DFT results

Calculations on hexagonal AlWC2 (P-6m2, no. 187) with PBEsol yield a softest optical mode frequency at q = 0 (negative if unstable) of 223.5 cm^-1, an ab-plane electron-phonon resistivity at 300 K of 8.581 uOhm cm, a c-axis electron-phonon resistivity at 300 K of 8.004 uOhm cm and an electronic MFP λe (T = 300 K) of 16.53 nm. Calculations on K substituting for Ba in BaSrCuO2Br (R3m) (1 in 4) with PBE (remark: doubtful) yield a total magnetization of the cell of 1.001 μ_B. Calculations on PSBr (Ama2) with HSE06 yield a computed band gap of 3.1 eV. When ScAs (Fm-3m) is measured, the volume is 20.39 Å³/atom (diffraction). Calculations on B1 ScAs with PBEsol yield an average volume per atom of 20 A^3/atom. Calculations on monoclinic Na4NH2(NH2) (Cm, no. 8) with HSE06 yield a computed band gap of 2.2 eV. With LDA, we obtain for rhombohedral ordered PbS0.5Se0.5 (R-3m, no. 166) (external pressure of 0.5 GPa) an average volume per atom of 26 A^3/atom. Calculations on trigonal ordered RbAcSe0.5S1.5 (P3m1, no. 156) with derived from G0W0 with the Bethe-Salpeter equation (from r2SCAN) yield a computed absolute offset of the optical energy gap from 3.9 eV of 0.13 eV. Measurements on unstrained BaAu2 (P6/mmm) find a volume of 27.44 Å³/atom (diffraction). With optB88-vdW, we obtain for hexagonal BaAu2 (P6/mmm, no. 191) (under biaxial strain of +0.5% in the (10-10) plane) an average volume per atom of 29 A^3/atom. With r2SCAN, we obtain for NaMn2CuAs2 (I41md) an average volume per atom of 19 A^3/atom. Calculations on tetragonal BePd2 (I4/mmm, no. 139) with PBEsol yield a ΔHf of -0.5 eV per atom. In the lab, unstrained SnO2 (P42/mnm) shows a volume of 11.92 Å³/atom (diffraction). Calculations on rutile SnO2 (under biaxial strain of -3% in the (001) plane) with PBEsol yield an average volume per atom of 12 A^3/atom. With r2SCAN, we obtain for perovskite BaZrS3 (remark: without LO-TO splitting) an ω_max(Γ) of 422 cm^-1.